Ca$_2$MgPuO$_6$ (P2$_1$/c) by r2SCAN shifted to the HSE06 gap -> principal index of refraction at λ = 589 nm with vibration direction 20° from c 2.07, refractive index n$_b$ at 589 nm 2.12, principal refractive index at 589 nm (55° from a) 2.13
Zr$_3$Cu$_4$Ge$_6$ (I4/mmm) by r2SCAN meta-GGA -> ⟨V$_{Bader}$⟩(Zr) 14.6 Å^3, ⟨V$_{Bader}$⟩(Cu) 12.8 Å^3, ⟨V$_{Bader}$⟩(Ge) 18.9 Å^3
Heusler Co$_2$MnGa (Fm-3m) by r2SCAN meta-GGA -> formation enthalpy -0.2 eV per atom [experiment: formation enthalpy -120 kJ/mol (powder, 298 K, high-temperature direct synthesis calorimetry)]
NaBa$_2$O (Cmme) by r2SCAN+rVV10 -> formation enthalpy -1.4 eV per atom
Tc$_2$O$_5$ (C2/c) by r2SCAN meta-GGA -> electric field gradient V$_{zz}$ at Tc -4.58 ×10²¹ V/m², quadrupole asymmetry parameter for technetium 0.76, absolute value of eQV_zz/h at the technetium nucleus 14.3 MHz, frequency of the uppermost Tc NQR line 2.26 MHz
(11-20) CdZnSeS surface (P3m1), top layer CdZnSeS, then CdZnSeS, from the bulk band edges by r2SCAN meta-GGA -> surface ionization potential (IP) 6.0 eV
Fe$_4$Co$_5$ (I4/mmm) by PBEsol+DMFT -> largest screened d-shell local moment in the paramagnetic phase 2.231 μ_B, maximum equal-time d-shell moment 2.581 μ_B
SrAg4Cd (P-6m2), (11-20) surface by r2SCAN meta-GGA -> E$_{vac}$ − E$_F$ 3.6 eV
NbMo$_3$Mn$_8$ (P3m1) by r2SCAN meta-GGA -> max. atomic-sphere spin moment m$_s$ 2.94 μ_B
(100) Cs$_2$NiCl$_5$ surface (I4mm), 14.4 Å thin film by HSE06 hybrid DFT -> specific surface energy 0.1 J/m2
Sc$_4$Mo$_2$Sn$_3$C$_3$ (C2/c) by r2SCAN meta-GGA -> formation enthalpy -0.6 eV per atom
(100) Sm$_3$SbO$_3$ surface (C2/m), 11.9 Å thin film by PET-OMat-S (machine-learned potential) -> specific surface energy 0.6 J/m2
BiGa2CrO6 (C2/c) by r2SCAN+U -> electron effective mass at 27° from the c axis 1.5 m₀, electron mass parallel to the b-axis 3.9 m₀, electron m* at 3° relative to [101] 4.7 m₀
rhombohedral BN by r2SCAN+rVV10 -> convex hull distance ΔE$_{hull}$ 0.0 meV per atom, E$_{coh}$ 6.96 eV per atom, mass per unit volume 2.34 g/cm3 [experiment: density 2.25 g/cm³ (rhombohedral); BN (phase not stated): cohesive energy 6.68 eV per atom (bulk 3D crystal)]
Ge$_7$Si$_{25}$ (P1), C atom occupying a Ge lattice site, lattice site 1a (0.87 0.37 0.75), growth environment most favourable for its incorporation by r2SCAN with HSE06 band edges -> E$_f$(q = 0, E$_F$ = E$_{VBM}$) 2.12 eV
BaPd(PO$_4$)$_2$ (C2/m), H interstitial defect by r2SCAN with HSE06 band edges (remark: further charges may be stable) -> trap level E$_t$ − E$_v$ (+1/0) 1.51 eV, trap depth E$_c$ − E$_t$ (+1/0) 1.09 eV